Task: estimate the r2SCAN+rVV10 result for MgPd (110) (Pm-3m)/neodymium aluminate (01-12) (R-3c), lattice match 3.
Answer: shortest distance across 1.96 Å

Task: estimate the r2SCAN result for tetragonal ZnCu2Fe in #99.
Answer: interband ε2 (0.5 eV) 92, interband ε2 (0.75 eV) 49, interband ε2 (1 eV) 27, interband ε2 (1.25 eV) 17, interband ε2 (1.5 eV) 14 and interband ε2 (2 eV) 11

Q: What does HSE06 give for monoclinic Co2BiBP2O10 in #11?
A: The sizes of the largest moments within atomic spheres (Co) is 2.65 μB.

Task: estimate the r2SCAN result for rhombohedral AuAgPd2Ba6 in #146.
Answer: elastic constant (C11) 29.9 GPa, elastic constant (C12) 15.2 GPa, elastic constant (C13) 15.7 GPa, elastic constant (C33) 32.0 GPa, elastic constant (C44) 10.5 GPa and elastic constant (C14) -0.6 GPa

Task: estimate the r2SCAN result for hexagonal Ag3La5 in #193.
Answer: resistivity times mean free path along worst axis 37.9 ×10⁻¹⁶ Ω m²

Task: estimate the r2SCAN result for the (20-1) surface of Sm3Ru2Ge4 in C2/m.
Answer: surface energy 1.26 J/m2

Q: What does HSE06 give for substitutional magnesium on the yttrium site in trigonal CuYTe2 in #156?
A: The transition level above valence band (0/-1) is 0.02 eV and the transition level below conduction band (0/-1) is 1.10 eV.

Task: estimate the HSE06+D3 result for rhombohedral In2GeSiSe2 in #160.
Answer: calculated band gap 1.14 eV

Q: What does r2SCAN give for orthorhombic CoTa5 in #65?
A: The site moments (Co) is 1.49 μB.

Task: estimate the HSE06 result for hexagonal CdBaOSe in #186 (ε_biax = -0.75% in the (0001) plane).
Answer: calculated band gap 2.66 eV

Task: estimate the r2SCAN+rVV10 result for Sn(IO3)4 in P-1.
Answer: volume 15.3 Å³/atom
Experimentally, it has a volume of 15.65 Å³/atom (296 K, diffraction).

Task: estimate the r2SCAN result for a (110)-oriented surface of C15 Zn2Zr in #227 (terminated by a half layer of Zn over ZrZn).
Answer: moment within spheres of topmost atoms (Zr) 0.62 μB

Q: What does r2SCAN+D3(BJ) give for monoclinic MoWTi2C4 in #12?
A: The density of states within about 0.2 eV of the Fermi level is 0.308 states/eV per atom.

Task: estimate the r2SCAN+rVV10 result for tetragonal ZnHg2MgTe4 in #121.
Answer: formation energy -0.46 eV/atom

Q: What does r2SCAN give for monoclinic Au2Ag5Pd in #8?
A: The colour CIELAB (L*) is 85, the colour CIELAB (a*) is 0.00, the colour CIELAB (b*) is 11 and the colour CIELAB (C*) is 11.

Q: What does r2SCAN+rVV10 give for trigonal UMgI6 in #162?
A: The electron density of states mass is 11 m_e, the effective density of conduction states at 300 K is 9.8e+20 per cm³, the distance to the next conduction band of its spin is 0.00 eV, the hole mass is 11 m_e, the hole density of states mass is 7.8 m_e and the effective density of valence states at 300 K is 5.4e+20 per cm³.

Q: What does r2SCAN give for a (111)-oriented surface of cubic RuFe4Nb in #216 (terminated by Nb over Fe)?
A: The work function is 4.18 eV.

Task: estimate the r2SCAN result for tetragonal Sc4SiSe3 in #139.
Answer: formation energy -1.62 eV/atom

Q: What does r2SCAN+U give for monoclinic CaNpP2O8 in #5?
A: The volume is 12.8 Å³/atom.

Q: What does HSE06 + spin-orbit coupling give for conduction electrons in tetragonal Ti4Sr3BaO12 in #123?
A: The Seebeck coefficient at 900 K (doping 1e+18 per cm³) is -745 μV/K, the Seebeck coefficient at 900 K (doping 1e+19 per cm³) is -547 μV/K, the Seebeck coefficient at 900 K (doping 1e+20 per cm³) is -350 μV/K and the Seebeck coefficient at 900 K (doping 1e+21 per cm³) is -164 μV/K.

Q: What does r2SCANh give for Au2S in Pn-3m?
A: The formation energy is -0.14 eV/atom.

Task: estimate the r2SCAN result for monoclinic RbPO3 in #14.
Answer: electron effective mass 0.49 m_e

Task: estimate the r2SCAN result for monoclinic PdCuTeO6 in #15.
Answer: electron density of states mass 3.1 m_e, effective density of conduction states at 300 K 1.3e+20 per cm³, distance to the next conduction band of its spin 1.00 eV, hole mass 3.5 m_e, hole density of states mass 7.2 m_e and effective density of valence states at 300 K 4.9e+20 per cm³

Task: estimate the r2SCAN result for triclinic HgCd3SeS3 in #1.
Answer: formation energy -0.63 eV/atom